{"formula": "orthorhombic NdNiGa₄", "sg": "No. 63", "xc": "RPBE", "remark": "−0.30 eV on another face", "adsorption energy of H by RPBE [eV]": -0.09}
{"formula": "half-Heusler HfCoSb", "case": "N at the Sb position, in the growth that favours it most", "xc": "r2SCAN with HSE06 band edges", "remark": "further charges may be stable", "formation energy with Fermi level at valence band top (charge +4) [eV]": 6.21, "formation energy with Fermi level at valence band top (charge +2) [eV]": 5.97, "formation energy with Fermi level at valence band top (charge +1) [eV]": 6.29, "formation energy with Fermi level at valence band top (charge 0) [eV]": 6.65, "formation energy with Fermi level at valence band top (charge -1) [eV]": 6.88, "formation energy with Fermi level at valence band top (charge -2) [eV]": 7.73}
{"formula": "MoNiP2", "sg": "P63/mmc", "xc": "r2SCAN meta-GGA", "formation energy [eV per atom]": -0.6}
{"formula": "InAlAs2", "sg": "R3m", "case": "at 300 K", "xc": "r2SCAN+rVV10", "lattice thermal conductivity within one 100 nm grain (a) [W/(m K)]": 12, "lattice thermal conductivity within one 100 nm grain (b) [W/(m K)]": 12, "lattice thermal conductivity within one 100 nm grain (c) [W/(m K)]": 7.6}
{"formula": "rhombohedral NaSr₆O₆F", "sg": "No. 148", "xc": "DFT (PBEsol)", "net magnetic moment [μB per atom]": 0.0}
{"formula": "trigonal Ag₂FeF₈", "sg": "No. 164", "xc": "r2SCAN+U", "field gradient Vzz (Ag) [×10²¹ V/m²]": 15.2, "field gradient's asymmetry (Ag)": 0.00, "field gradient Vzz (Fe) [×10²¹ V/m²]": 2.76, "field gradient's asymmetry (Fe)": 0.00}
{"formula": "triclinic barium pyrosulfate", "sg": "No. 2", "xc": "r2SCAN shifted to the HSE06 gap", "onset of direct absorption at 1 per μm [eV]": 8.15, "calculated onset above band gap [eV]": 1.12, "onset of direct absorption at 10 per μm [eV]": 8.59, "direct absorption at 589 nm [per μm]": 0.00, "efficiency of an ideal solar cell 0.5 μm thick by direct absorption [%]": 0.0}
{"formula": "tetragonal ZnGaAlTe₄(001) slab", "sg": "No. 82", "case": "terminated by a half-occupied layer of Ga, with 2 Te beneath, from the bulk band edges", "xc": "r2SCAN+rVV10", "surface electron affinity [eV]": 3.7}
{"formula": "tetragonal barium peroxide", "sg": "No. 139", "case": "+1.5% uniaxial strain along [110]", "xc": "r2SCAN+D4", "volume [Å³ per atom]": 17, "measured": "unstrained BaO2 (I4/mmm): volume = 16.33 Å³/atom (diffraction)"}
{"formula": "HfTiPd2Cu2Al2", "sg": "P-4m2", "xc": "r2SCAN meta-GGA", "shear modulus [GPa]": 46.4, "Young's modulus [GPa]": 127, "Poisson ratio": 0.37, "density [g/cm³]": 8.65, "hydrostatic bulk modulus [GPa]": 160, "universal anisotropy index": 2.3}
{"formula": "LiInP2O7", "sg": "P21", "case": "electrons", "xc": "HSE06+SOC", "Seebeck coefficient at 300 K (doping 1e+18 per cm³) [μV/K]": -413, "Seebeck coefficient at 300 K (doping 1e+19 per cm³) [μV/K]": -222, "Seebeck coefficient at 300 K (doping 1e+20 per cm³) [μV/K]": -74}
{"formula": "orthorhombic ScZr₂Ni₄Si₄(100) slab", "sg": "No. 71", "case": "ScZr₂Ni₄Si₄-terminated, with ScZr₂Ni₄Si₄ beneath", "xc": "r2SCAN meta-GGA", "outer atoms move out from slab middle (Sc) [Å]": -0.06, "outer atoms move out from slab middle (Zr) [Å]": -0.04, "outer atoms move out from slab middle (Ni) [Å]": -0.24, "outer atoms move out from slab middle (Si) [Å]": 0.12}
{"formula": "CsZn4Al5Te12", "sg": "P1", "xc": "r2SCAN+rVV10", "formation energy [eV per atom]": -0.6}
{"formula": "monoclinic NaGaGe₂O₆", "sg": "No. 15", "case": "at 300 K", "xc": "r2SCAN meta-GGA", "frequency below which heat is carried in 100 nm grains (50%) [cm-1]": 78, "frequency below which heat is carried in 100 nm grains (90%) [cm-1]": 247}
{"formula": "tetragonal KNaMoO₂F₄", "sg": "No. 129", "xc": "r2SCAN meta-GGA", "mean electron effective mass [electron masses]": 12.00}
{"formula": "orthorhombic BaCaGa₄O₈", "sg": "No. 44", "xc": "r2SCAN+U, scaled to measurement", "energy of Mn²⁺'s emission from r2SCAN+U [eV]": 1.80}